Simulation summary

Within PET-MAD-S 1.6+D3(BJ) (machine-learned potential), rhombohedral KNbO3 (R3m) (-2.25% biaxial strain in the (0001) plane) is found to have a lattice thermal conductivity at room temperature, averaged over x, y and z of 9.602 W/(m·K), a lattice thermal conductivity perpendicular to the c axis at room temperature of 9.753 W/(m·K), a c-axis lattice thermal conductivity at room temperature of 9.301 W/(m·K) and an isotropic average of the lattice thermal conductivity tensor at room temperature in the absence of isotopic disorder of 9.661 W/(m·K). Measurements on unstrained KNbO3 (orthorhombic, Amm2) find a thermal conductivity of 4 W/(m K). CsK₂CuSi₄ (Ama2) was studied in PBEsol, where its formation energy from the elements equals -0.06 eV atom⁻¹. half-Heusler LiCdAs (F-43m) was studied in r2SCAN+rVV10, where its hole effective mass mh* harmonically averaged over directions equals 0.093 mₑ. Within r2SCAN+D4, molybdic oxide (C222₁) is found to have a formation energy from the elements of -1.99 eV atom⁻¹. Experimentally, MoO3 (Pnma) has a formation enthalpy of -745.3 kJ/mol, or -1.931 eV/atom (298 K, Kubaschewski thermochemical tables). TiSiC₂ (P4̄m2) was studied in PBE, where its lowest zone-center optical phonon frequency (negative if imaginary) equals 147.1 cm^-1. Within r²SCAN, YCo2B2 (I4/mmm) is found to have a volumetric mass density of 6.45 g/cm^3, an atomisation energy per atom of 5.72 eV atom⁻¹ and a N(EF) of 0.30 per eV per atom. platinum disulphide (P6₃mc) was studied in r2SCAN+rVV10, averaged at 300 K, where its ⟨mh*⟩ equals 1.92 mₑ. Within PBEsol, MgTi₄C₂S (P6̄m2) is found to have a ρ(300 K) of 21.0 μΩ·cm. FeCrF₆ (P2₁/c) was studied in r2SCAN+U fit to orders, Monte Carlo, where its Néel temperature from energy mapping equals 187 K. Sr₂NiH₂O₂ (I4/mmm) was studied in HSE06, where its Heyd–Scuseria–Ernzerhof (HSE06) energy gap Eg equals 3.00 eV. Within r2SCAN+rVV10, Bi(BF4)F2 (P-1) is found to have a highest nuclear quadrupole resonance frequency of ²⁰⁹Bi of 46.2 MHz. Within r2SCAN+rVV10, disilver selenide (P2₁/c) is found to have an atomic volume of 19.8 Å³ per atom. As measured, Ag2Se (P212121) has a volume of 19.80 Å³/atom (diffraction). MgCu2-type ZrV₂ was studied in PBEsol, where its lowest zone-center optical phonon frequency (negative if imaginary) equals 130.6 cm^-1. Within r2SCAN+rVV10, cochromite (cobalt(II) chromite) is found to have a calculated energy gap of 1.64 eV. Experimentally, it has a band gap of 2.5 eV (single crystal, 10 K, optical conductivity onset from reflectivity). Within r²SCAN, SrNi5 (Cmcm) is found to have a calculated energy gap of 0.00 eV. NdCo₂Ru₂B₄ (P4̄) was studied in r2SCAN+rVV10, where its volumetric mass density equals 8.17 g/cm^3, its energy relative to competing phases equals 10 meV atom⁻¹ and its N(EF) equals 0.32 per eV per atom. Within r²SCAN, Ba₃CaTi₄O₁₂ (P4mm) is found to have an atomic volume of 12.7 Å³ per atom. EuZnAlO₄ (R3m) was studied in r²SCAN (remark: the magnetic order is undecided), where its maximum atomic magnetic moment μ_max equals 5.94 Bohr magnetons, its net magnetization equals 0.82 T and its magnetic energy difference ΔE = E_other − EFM (lowest-energy other order) equals 0.0 meV per magnetic atom. Within PBEsol, RhSn (P6₃/mmc) is found to have an atomic volume of 18.8 Å³ per atom. Experiment gives RhSn (P213) a volume of 16.92 Å³/atom (diffraction). Within BLYP, rhombohedral perovskite lanthanum aluminum oxide (at 3 GPa) is found to have a calculated energy gap of 3.99 eV. In the lab, LaAlO3 (perovskite, R-3c) at ambient pressure shows a band gap of 5.6 eV. Within AM05, BaSrAl8 (P4/mmm) (1 + 1 superlattice) (remark: doubtful: it includes the strain energy of another functional's geometry) is found to have a formation energy from the elements of -0.19 eV atom⁻¹. Within r2SCAN+rVV10, digallium monosulfide (P3̄m1) is found to have a volumetric mass density of 5.17 g/cm^3, an energy relative to competing phases of 245 meV atom⁻¹, an atomisation energy per atom of 3.32 eV atom⁻¹ and a N(EF) of 0.28 per eV per atom. In the lab, Ga2S (hexagonal) shows a density of 4.18 g/cm³. Within PBEsol with the coupling to phonons, L21 ScPd₂In is found to have an electronic heat capacity coefficient γel of 6.93 mJ/(mol K²). HfZrCAs (P4/mmm) was studied in SevenNet-0 (machine-learned potential), where its atomic volume equals 16.4 Å³ per atom. Sr₂FeGaO₅ (Ima2) was studied in PBEsol, where its maximum atomic magnetic moment μ_max equals 2.76 Bohr magnetons, its net magnetization equals 0.00 T, its unsigned degree of spin polarisation at EF equals 0.0 % and its magnetic energy difference ΔE = E_other − EFM (lowest-energy other order) equals -7 meV per magnetic atom. LiPbF₃ (Pm3̄m) was studied in PBEsol, where its lowest zone-center optical phonon frequency (negative if imaginary) equals -82.01 cm^-1. Within PBE+D3(BJ), an atomically thin sheet of ordered In₀.₅Ga₀.₅S (R3m) (2 layers) is found to have a cleavage energy Ecl of 0.30 J/m². B₂AlP₂Sb (P3m1) was studied in PBEsol, where its formation energy from the elements equals 0.02 eV atom⁻¹. Within HSE06@PBE, willemite-II trisilicon tetranitride (-1.5% biaxial strain in the (110) plane) is found to have a calculated energy gap of 5.45 eV. When unstrained Si3N4 (amorphous) is measured, the band gap is 5.0 eV (approximate value). CsCl-type MgAu was studied in r²SCAN, where its DOS near EF (about ±0.2 eV) equals 0.259 states/eV per atom, its Fermi velocity averaged over the Fermi surface equals 13.65 10⁵ m/s, its ħω_p (directional average) equals 8.977 eV and its (ρλ)_avg over directions equals 8.853 10⁻¹⁶ Ω m². LiHCl₂ (Fdd2) was studied in r²SCAN, where its volumetric mass density equals 1.64 g/cm^3, its energy relative to competing phases equals 62 meV atom⁻¹ and its atomisation energy per atom equals 2.89 eV atom⁻¹. AuBaAs (P6̄m2) was studied in LDA, where its atomic volume equals 26.1 Å³ per atom.